Calculated properties

Compound	Symmetry	Case	Theory	Remark	Result	expt.
BaCa10Y2Hf16Cu6Te12Se	No. 123	-	r2SCAN	-	density ρ 7.39 g/cm3; crystal binding energy relative to isolated atoms 4.92 eV atom⁻¹; D(E_F) 0.36 per eV per atom	-
CrFeNi	No. 107	-	r2SCAN	-	main component V_zz of the EFG tensor at Ni -7.02 ×10²¹ V/m²; electric field gradient asymmetry η at the nickel nucleus 0.00; Ni quadrupolar coupling constant C_Q (absolute value) 27.5 MHz; highest-frequency Ni NQR line 13.7 MHz	-
amorphous Al38Hf36La26 oxide	-	-	r2SCAN+rVV10	a learned potential made the glass	high-frequency dielectric constant 3.70; static dielectric constant ε_0 17.2	-
ordered Mg0.4Zn0.6Se0.8Te0.2	No. 160	-2.4% uniaxial strain parallel to [1-100]	PBEsol	-	lowest optical phonon frequency at Γ (imaginary shown as negative) 22.16 cm-1	-
InAsS3	No. 36	Gd substitutional on In (GdIn)	r2SCAN+rVV10 with HSE06 band edges	-	zero-phonon transition energy for hole capture by the q = -2 defect 1.06 eV; relaxation energy E_rel (hole capture, initial charge -2) 0.60 eV; ⟨ħω⟩ (h⁺ capture, initial q = -2) 20 meV; lower-bound estimate of the Huang–Rhys parameter S for hole trapping in charge state -2 30.0; classical energy barrier for hole capture by multiphonon emission at charge -2 0.09 eV; emission maximum assuming radiative hole capture by a center of charge -2 0.46 eV	-
ferric bromide	No. 148	under 1 GPa pressure	LAK	-	highest spin moment of any atom 3.930 Bohr magnetons	FeBr3 (R-3) at ambient pressure: ordered moment = 4.9 μB (single crystal, for Fe, 4.8 K, single-crystal neutron diffraction)
K3Bi3HfSe8	R-3m	-	r2SCAN+rVV10	-	averaged K self-IFC 34 N/m; averaged Bi self-IFC 92 N/m; averaged Hf self-IFC 127 N/m; averaged Se self-IFC 83 N/m	-
Sr5InAl5	No. 187	-	r2SCAN	-	reflectance dip wavelength 390 nm; reflectivity at the dip wavelength 47 %	-
CaNi2Al9	I41/amd	-	r2SCAN	-	density of states at the Fermi level 0.32 per eV per atom	-
ZGP	No. 115	-	r2SCAN	-	B/G 1.54; longitudinal acoustic velocity 6.15 km s⁻¹; shear wave velocity 3.63 km s⁻¹; v_m 4.02 km s⁻¹; Θ_D 442 K; minimum lattice thermal conductivity κ_min 1.0 W/m-K	ZnGeP2 (chalcopyrite, I-42d): Debye temperature = 420 K
ordered Mg0.25Cd0.75	No. 139	fixed MgAg3 cell	r2SCAN	-	near-Fermi-level density of states (DOS, window half-width ≈ 0.2 eV) 0.304 states/eV per atom; average Fermi velocity 11.70 10⁵ m/s; intraband plasma frequency ω_p (isotropic average) 9.011 eV; intraband plasma frequency ω_p (E ∥ ab) 9.065 eV; ħω_p,c 8.900 eV; orientation-averaged ρλ product 8.713 10⁻¹⁶ Ω m²	-
In0.74Mg0.26O1.37 glass	-	-	r2SCAN+rVV10	a learned potential made the glass; this method failed its lab check; its conductivities tend to be low	thermal conductivity at 100 K from Allen-Feldman theory 0.428 W/m-K; thermal conductivity at 150 K from Allen-Feldman theory 0.578 W/m-K; thermal conductivity at 200 K from Allen-Feldman theory 0.685 W/m-K; thermal conductivity at 250 K from Allen-Feldman theory 0.758 W/m-K; thermal conductivity at 400 K from Allen-Feldman theory 0.867 W/m-K; thermal conductivity at 500 K from Allen-Feldman theory 0.899 W/m-K	-
KGa3	No. 119	300 K	r2SCAN	-	heat-carrier mean free path (median) 24 nm; median heat-carrier speed 2.3 km s⁻¹; median τ of heat-carrying phonons 9.5 ps	-
BaPd4F12	No. 229	-	r2SCAN	-	d ln M/d ln V 1.11; bulk modulus of elasticity 88.3 GPa	-
AuSb	Fm-3m	-	r2SCAN	doubtful: two programs disagree under PBEsol	electron-phonon coupling constant λ 0.894	-
tetragonal Nb5Ge3	-	600 K	r2SCAN	metallic, and in good metals electrons carry most of the heat; by r2SCAN, their part is 21 W/(m K) at 300 K; the lattice part leaves out scattering by electrons, so may be too high	κ_L along a 4.7 W/m-K; κ_L along b 4.7 W/m-K; lattice thermal conductivity κ_l in the c direction 4.5 W/m-K	-